Simulation summary

Task: estimate the DFT-HSE06 result for Ba3SrTa2O9 [P6_3/m, hexagonal].
Answer: calculated band gap Eg 5.72 eV

Task: estimate the DFT-r2SCAN result for Cu2ZrGa [Fm-3m, cubic].
Answer: calculated band gap Eg 0.00 eV

Task: estimate the HISS result for Zr2V3Mn [R-3m].
Answer: calculated band gap Eg 0.00 eV

Q: What does DFT-HSE06 give for TlPbDyBr6 [P-31c] (remark: 4f levels left out)?
A: The calculated band gap Eg is 4.34 eV.

Q: What does r2SCAN+rVV10 give for SrBiS3 [P2_12_12_1, orthorhombic]?
A: The calculated band gap Eg is 0.99 eV.

Task: estimate the DFT-HSE06 result for strontium orthogermanate (Sr2GeO4) [Ama2, orthorhombic].
Answer: calculated band gap Eg 4.97 eV

Task: estimate the HLE16 result for AgGa3P2Se2 [P-4m2, tetragonal].
Answer: calculated band gap Eg 1.39 eV

Task: estimate the HISS+SOC result for SnSeS [P4/mbm].
Answer: calculated band gap Eg 0.00 eV
Measurements on SnSeS (alloy, P-3m1) find a band gap of 1.59 eV (nanostructure, diffuse reflectance).

Q: What does r2SCAN+rVV10 give for Mn6Fe3Co2Ni [Cm, monoclinic]?
A: The calculated band gap Eg is 0.00 eV.

Task: estimate the GW (G0W0@r2SCAN) result for CaNi(CO3)2 [R-3, rhombohedral].
Answer: calculated band gap Eg 5.85 eV

Task: estimate the DFT-HSE06 result for LaAgSnTe3 [Cmcm, orthorhombic].
Answer: calculated band gap Eg 0.94 eV

Q: What does r2SCAN+rVV10 give for RbUOSe2 [P2_1/m, monoclinic]?
A: The calculated band gap Eg is 1.04 eV.

Task: estimate the DFT-r2SCAN result for Ti5Ru6Sb [Immm, orthorhombic].
Answer: calculated band gap Eg 0.00 eV

Q: What does DFT-r2SCAN give for In2Ge3N4 [P-1, triclinic]?
A: The calculated band gap Eg is 0.00 eV.

Task: estimate the HSE06+D3(BJ) result for C8H6Se2 [P21/c] (at 3 GPa).
Answer: calculated band gap Eg 2.90 eV

Q: What does r2SCANh give for barium tungsten oxide (BaWO4) [P2_1/c, monoclinic]?
A: The calculated band gap Eg is 4.99 eV.

Task: estimate the DFT-HSE06 result for Li2Mn(HPO4)(PO4) [P21].
Answer: calculated band gap Eg 3.40 eV

Q: What does DFT-HSE06 give for Mo5Pt [Cmmm, orthorhombic] (cell parameters taken from V5Pt)?
A: The calculated band gap Eg is 0.00 eV.

Q: What does GAM give for NbRu4Mo5 [P4/mmm]?
A: The calculated band gap Eg is 0.00 eV.

Q: What does DFT-HSE06 give for Ce2U2O7 [Fd-3m, cubic]?
A: The calculated band gap Eg is 0.64 eV.

Task: estimate the DFT-HSE06 result for Cs2KNp3S8 [R3m, rhombohedral].
Answer: calculated band gap Eg 1.29 eV

Task: estimate the DFT-HSE06 result for NH4C2HO4 [P2_1/c, monoclinic].
Answer: calculated band gap Eg 4.81 eV

Task: estimate the DFT-HSE06 result for K2MnF5 [P4/mmm] (remark: not the ground state).
Answer: calculated band gap Eg 2.73 eV

Q: What does DFT-HSE06 give for Ra2PbTiO6 [Amm2]?
A: The calculated band gap Eg is 1.42 eV.

Q: What does DFT-HSE06 give for LuO3 [Cmcm, orthorhombic]?
A: The calculated band gap Eg is 0.00 eV.

Task: estimate the AM05 result for Ca6Se3O2 [C2/m] (+1% biaxial strain in the (001) plane) (remark: doubtful: the gap is so narrow that the bands may be crossed or inverted).
Answer: calculated band gap Eg 0.04 eV

Task: estimate the HISS result for Cu2Al2Te3Se [C2, monoclinic].
Answer: calculated band gap Eg 2.51 eV

Task: estimate the OFR2 result for cobalt diboride (CoB2) [P6_3/mmc, hexagonal] (cell parameters taken from RuB2).
Answer: calculated band gap Eg 0.00 eV

Q: What does DFT-r2SCAN give for Sr2La6Cu3TiO16 [Cmmm]?
A: The calculated band gap Eg is 1.10 eV.

Q: What does PBE0+SOC give for Lu2HfO5 [C2/c]?
A: The calculated band gap Eg is 6.94 eV.

Q: What does DFT-r2SCAN give for ScAu2In [P4/mmm]?
A: The calculated band gap Eg is 0.00 eV.

Task: estimate the DFT-HSE06 result for TaMnCoGa [F-43m, cubic].
Answer: calculated band gap Eg 1.13 eV